the Ni-Ru-Rh compound Ni₄Ru₂Rh (space group I4/mmm, #139) was studied in DFT-r2SCAN, where its bulk modulus equals 243 GPa.
Within r2SCAN+rVV10, rhombohedral Al₆Ge₅(10-11) deposited on hexagonal AgCoO₂(0001) is found to have a shortest distance across of 1.80 Å and an interface dipole of 0.834 eV.
Within DFT-HSE06, the (Ga_Zn–Ga_Zn) defect complex in InGaZnO₄ (indium gallium zinc oxide) (space group P2/m, #10) (ordered alloy) is found to have a net spin moment (charge +2) of 0 μB.
Within HSE06+SOC, Cu₂SSeTeZr (space group C2/m, #12) is found to have a undoped conductivity over relaxation time (best conducting, 600 K) of 0.015 ×10¹⁸ per Ω m s, a undoped conductivity over relaxation time (best conducting, 900 K) of 0.24 ×10¹⁸ per Ω m s, a undoped conductivity over relaxation time (second, 600 K) of 0.0040 ×10¹⁸ per Ω m s, a undoped conductivity over relaxation time (second, 900 K) of 0.066 ×10¹⁸ per Ω m s, a undoped conductivity over relaxation time (third, 600 K) of 0.0017 ×10¹⁸ per Ω m s and a undoped conductivity over relaxation time (third, 900 K) of 0.026 ×10¹⁸ per Ω m s.
BaNi₂Ti₂O₇ (barium nickel titanium oxide) (space group I4/mmm, #139) was studied in DFT-r2SCAN (remark: not the ground state), where its lowest optical phonon at the zone centre (negative if imaginary) equals -248.1 cm⁻¹.
Within DFT-r2SCAN, AgCuC₂ (silver copper carbide) (space group C2/m, #12) is found to have a bulk modulus of 146 GPa.
the Y-Co-Ag compound Y₅Co₂Ag₂ (space group P-1, #2) was studied in DFT-r2SCAN, where its electrons per atom (filled shells, Y 4d) equals 2.1, its band centre from the Fermi level (filled shells, Y 4d) equals -1.60 eV, its electrons per atom (filled shells, Co 3d) equals 7.9, its band centre from the Fermi level (filled shells, Co 3d) equals -1.89 eV, its electrons per atom (filled shells, Ag 4d) equals 9.7 and its band centre from the Fermi level (filled shells, Ag 4d) equals -5.26 eV.
CaCuAgSn2 (space group I-4m2) was studied in DFT-r2SCAN, where its interband ε2 (0.5 eV) equals 24, its interband ε2 (0.75 eV) equals 18, its interband ε2 (1 eV) equals 13, its interband ε2 (1.25 eV) equals 10, its interband ε2 (1.5 eV) equals 8.9 and its interband ε2 (2 eV) equals 12.
C13H32Br2N2O2 (space group P1) was studied in r2SCAN+rVV10, where its electron density of states mass equals 0.77 m_e, its effective density of conduction states at 300 K equals 1.7e+19 per cm³, its distance to the next conduction band equals 0.64 eV, its hole mass equals 21 m_e, its hole density of states mass equals 15 m_e and its effective density of valence states at 300 K equals 1.5e+21 per cm³.
Within DFT-r2SCAN, Zn₃ScGaO₆ (zinc scandium gallium oxide) (space group R3m, #160) (temp. 600 K) is found to have a lattice thermal conductivity of 8.6 W/(m K), an isotopically pure lattice thermal conductivity of 8.8 W/(m K), a lattice thermal conductivity in 100 nm grains of 6.1 W/(m K), a lattice thermal diffusivity of 2.6 mm²/s, an isochoric heat capacity of 3.37 MJ/(m³ K) and a heat capacity weighted anharmonic linewidth percent of frequency of 3.2.
Hf₂Te (hafnium telluride) (space group C2/m, #12) was studied in DFT-PBEsol, where its magnetic moment equals 0.0 μB per atom.
Within DFT-r2SCAN, MgTi₄GaC₂ (magnesium titanium gallium carbide) (space group P-6m2, #187) is found to have a states at the Fermi level of 0.46 per eV per atom.
crystalline V on amorphous ZrO2 with 2 O/nm² between them was studied in r2SCAN with HSE06 band edges (remark: a learned potential made the glass; doubtful), where its hole barrier equals 4.244 eV.
cubic Cu₂O(111) deposited on hexagonal AlN(10-10) was studied in r2SCAN+rVV10, where its work of separation equals 2.61 J/m², its shortest distance across equals 1.79 Å and its interface dipole equals 0.273 eV.
Within HSE06+SOC, holes in B₄Ba₂O₁₁Sc₂ (space group C2/c, #15) is found to have a Seebeck coefficient at 900 K (doping 1e+18 per cm³) of 762 μV/K, a Seebeck coefficient at 900 K (doping 1e+19 per cm³) of 564 μV/K, a Seebeck coefficient at 900 K (doping 1e+20 per cm³) of 365 μV/K and a Seebeck coefficient at 900 K (doping 1e+21 per cm³) of 165 μV/K.
Within r2SCAN+rVV10, orthorhombic TiSi(210) deposited on hexagonal SrP(10-10) (remark: this method failed a lab check: work of separation) is found to have a work of separation of 1.58 J/m².
Within DFT-r2SCAN, K3LuSi2O7 (space group P63/mmc) is found to have an energy above hull of 0.0 meV/atom, a cohesive energy of 5.71 eV/atom and a density of 3.86 g/cm³.
the Hf-Ag-Ga compound HfAgGa₂ (space group P4/mmm, #123) was studied in DFT-r2SCAN, where its electrons per atom (filled shells, Hf 5d) equals 3.3, its band centre from the Fermi level (filled shells, Hf 5d) equals -2.43 eV, its electrons per atom (filled shells, Ag 4d) equals 9.7, its band centre from the Fermi level (filled shells, Ag 4d) equals -5.43 eV, its electrons per atom (filled shells, Ga 4s) equals 1.1 and its band centre from the Fermi level (filled shells, Ga 4s) equals -6.68 eV.
Within DFT-r2SCAN, the (110) facet of Ba₂TiNbO₆ (barium titanium niobium oxide) (space group Fm-3m, #225) (terminated by a half layer of O over Ba₂TiNbO₂) is found to have a surface energy of 1.4 J/m².
the Ni-In compound Ni₂In₃ (space group P-3m1, #164) (-0.8% uniaxial deformation along [11-20]) was studied in r2SCAN+rVV10, where its density of states within about 0.2 eV of the Fermi level equals 0.307 states/eV per atom, its energy relative to the unstrained cell equals 0.440 meV/atom and its uniaxial stress, positive in tension equals -1.051 GPa.
Within r2SCAN+rVV10, C₆H₃₈B₂MgN₁₈ (space group R-3, #148) is found to have a nearest neighbours (N–H) of 1.02 Å, a nearest neighbours (B–H) of 1.22 Å, a nearest neighbours (C–N) of 1.31 Å and a nearest neighbours (Mg–N) of 2.21 Å.
Within DFT-HSE06, the (F_C–Si_C) defect complex in 4H-CSi (space group P6₃mc, #186) (remark: shallow levels aren't counted) is found to have a highest stable charge of 3 e and a lowest stable charge of -1 e.
Within r2SCAN+rVV10, CdGeP₂ chalcopyrite is found to have a theoretical band gap of 1.3 eV. Experimentally, CdGeP2 (I-42d) has a band gap of 1.8 eV.
Within PET-OMat-S (machine-learned potential), GePb₂Sn (space group P3m1, #156) (under biaxial strain of -1.6% in the (0001) plane) is found to have a lowest optical phonon at the zone centre (negative if imaginary) of 11.43 cm⁻¹.
Within r2SCAN+rVV10, CsRb2ScCl6 (space group P21/c) is found to have an energy above hull of 42 meV/atom, a cohesive energy of 3.88 eV/atom and a density of 2.86 g/cm³.
AlGeHSr (space group P3m1, #156) was studied in DFT-r2SCAN, where its gap slope with pressure equals -8.0 meV/GPa, its theoretical gap slope with log volume equals 0.40 eV, its theoretical least direct gap slope with log volume equals -1.06 eV and its hydrostatic bulk modulus equals 50.1 GPa.
Pm-3m ErMg(110) on R-3m Bi2Te2Se(0001) was studied in r2SCAN+rVV10, where its shortest distance across equals 2.68 Å.
the Na-Os-Pb compound Na₃Os₅Pb₂ (space group P-1, #2) (spin polarization neglected) was studied in DFT-r2SCAN, where its formation energy equals 0.0 eV per atom.
Within DFT-r2SCAN, YMg₂Cr₃S₈ (yttrium magnesium chromium sulfide) (space group R-3m, #166) (temp. 300 K) is found to have a median free path (heat carriers) of 110 nm, a median speed (heat carriers) of 2.8 km/s and a median lifetime (heat carriers) of 34 ps.
the Mg-Au compound Mg₅Au (space group P4/mmm, #123) was studied in DFT-r2SCAN, where its formation energy equals -0.2 eV per atom.
Within r2SCAN with HSE06 band edges, B₂CsNbO₆ (space group Pmn2₁, #31) is found to have a p type limit above valence band of 1.75 eV.
the Ba-Ag-Ga compound BaAg₂Ga₃ (space group P6/mmm, #191) was studied in r2SCAN+D3(BJ)-ATM, where its volume equals 21 Å³ per atom.